Computed values

Within HSE, Mn$_3$Fe$_9$O$_{16}$ [P2, No. 3] is found to have a magnetic moment per atom of 0.68 μB/atom.
Within r²SCAN, Li$_5$Mg$_3$GeN$_5$ [P1, No. 1] is found to have a magnetic moment per atom of 0.00 μB/atom.
Y$_2$WCrSi$_2$C [Cm, No. 8] was studied in r²SCAN, where its magnetic moment per atom equals 0.10 μB/atom.
K$_3$NpZr$_2$Te$_6$ [P$\bar{1}$, No. 2] was studied in r2SCAN+rVV10, where its magnetic moment per atom equals 0.50 μB/atom.
Within OFR2, HfMnPtRh [F$\bar{4}$3m, No. 216] is found to have a magnetic moment per atom of 1.14 μB/atom.
Within HISS, WMn$_2$Si(110) [Fm$\bar{3}$m, No. 225] (4.1 Å film) is found to have a magnetic moment per atom of 1.44 μB/atom.
HfNbSi$_2$ [Pbam, No. 55] was studied in r²SCAN, where its magnetic moment per atom equals 0.00 μB/atom.
Within vdW-DF2, spinel cadmium chromite [Fd$\bar{3}$m, No. 227] (remark: in its own antiferromagnetic order) is found to have a magnetic moment per atom of 0.00 μB/atom.
CoTeSe [P2$_1$3, No. 198] was studied in r²SCAN, where its magnetic moment per atom equals 0.33 μB/atom.
1T-vanadium ditelluride (spins ferromagnetic) was studied in LDA, where its magnetic moment per atom equals 0.00 μB/atom.
Within r2SCAN+rVV10, SrYSi$_4$N$_7$ [P6$_3$mc, No. 186] is found to have a magnetic moment per atom of 0.00 μB/atom.
Measurements on YFe3 (R-3m) find a saturation moment per atom of 1.31 μB. Within r²SCAN, YFe3 [P63/mmc] is found to have a magnetic moment per atom of 1.62 μB/atom.